* CZGS (Ama2): PET-OMat-S (machine-learned potential) cell volume per atom 19.1 Å³/atom
* monoclinic lanthanum disulfide: DFT (r2SCAN) cell volume per atom 23.4 Å³/atom [lab value: LaS2 (Pnma): volume 22.93 Å³/atom (diffraction)]
* KTlIn2I4 (P2/m): r2SCAN+rVV10 cell volume per atom 41.9 Å³/atom
* FeCo2Ge4 (C2/m): DFT (PBEsol) cell volume per atom 14.2 Å³/atom
* NbCo2Ga (Fm-3m): MS1 cell volume per atom 13.0 Å³/atom [lab value: volume 13.17 Å³/atom (diffraction)]
* LuInSe2 (R-3m): hybrid DFT (HSE06) cell volume per atom 27.8 Å³/atom
* Ba2RuRhGa6 (Immm): DFT (r2SCAN) cell volume per atom 22.4 Å³/atom
* SrBiCoSbO6 (Pc): r2SCAN+U cell volume per atom 12.9 Å³/atom
* ZrTaFe2 (P4/mmm): EAM (force field) cell volume per atom 14.7 Å³/atom
* Ni8In2Sb (C2/m): DFT (r2SCAN) cell volume per atom 12.9 Å³/atom
* Mg2Zn2CdS2Te3 (Cm): DFT (r2SCAN) cell volume per atom 27.6 Å³/atom
* roquesite (copper indium sulfide): HSE03 cell volume per atom 21.6 Å³/atom [lab value: volume 21.22 Å³/atom (diffraction)]